YP7 (space group P21/c), holes
functional: HSE06 + spin-orbit coupling
peak τ-scaled power factor σS²/τ at 300 K: 13 ×10¹⁰ W/(m K² s)
peak τ-scaled power factor σS²/τ at 600 K: 23 ×10¹⁰ W/(m K² s)
peak τ-scaled power factor σS²/τ at 900 K: 28 ×10¹⁰ W/(m K² s)

monoclinic TiTaW3 (space group Cm)
functional: DFT-r2SCAN
density of states at the Fermi level: 0.76 per eV per atom

tetragonal Sc4Au5Zn (space group P4/mmm)
functional: DFT-r2SCAN
density of states at the Fermi level: 0.48 per eV per atom

Am(HF)(BF4)2F (space group P21/m)
functional: DFT-r2SCAN
magnitude of the spin contribution to the americium magnetic moment in the presence of SOC: 5.18 μ_B
net μ_spin (SOC): 5.82 μB per formula unit

ZnMn2O4 (space group I41/amd), (110) surface, ending in half a plane of Zn over 2 O, from the bulk band edges
functional: r2SCAN+U
conduction band minimum below the vacuum level: 3.56 eV

HfZrNi10 (space group Pmmm)
functional: DFT-r2SCAN
Vzz(Hf): 25.4 ×10²¹ V/m²
EFG asymmetry parameter η at the Hf site: 0.01
absolute value of the nuclear quadrupole coupling constant of hafnium: 2070 MHz
highest zero-field quadrupole resonance frequency of the Hf nuclei: 444 MHz
Vzz(Zr): 9.74 ×10²¹ V/m²
EFG asymmetry parameter η at the Zr site: 0.00

Ca4P2O(110) on a GaAs(100) substrate
functional: r2SCAN+rVV10
interfacial work of separation: 1.17 J/m²
shortest film–substrate distance: 2.33 Å
interface dipole potential step ΔV: -2.73 eV

rhombohedral Mg3Hf2 (space group R-3m)
functional: DFT-r2SCAN
ε2^inter(0.5 eV): 66
ε2^inter(0.75 eV): 79
ε2^inter(1 eV): 69
ε2^inter(1.25 eV): 56
ε2^inter(1.5 eV): 41
ε2^inter(2 eV): 26

cubic NbCo4Ag (space group F-43m)
functional: DFT (LDA)
computed band gap: 0.00 eV

tetragonal Tl4PbTe3 (space group I4/mcm), structure relaxed with r2SCAN+rVV10
functional: G0W0@r2SCAN
computed direct band gap: 0.65 eV
measured: band gap = 0.19 eV (tetragonal, single crystal, ellipsometry / UV-vis diffuse reflectance)

orthorhombic Sr3Rh2Zn9 (space group Immm)
functional: DFT-r2SCAN
dNN(Zn–Zn): 2.54 Å
nearest-neighbour Rh–Zn distance: 2.61 Å
nearest-neighbour Sr–Zn distance: 3.08 Å
nearest-neighbour Sr–Rh distance: 3.20 Å

monoclinic C2H9MnNO7P2 (space group Cc)
functional: r2SCAN+U+rVV10
mean atomic volume: 8.6 Å³ per atom
measured: volume = 8.79 Å³/atom (diffraction)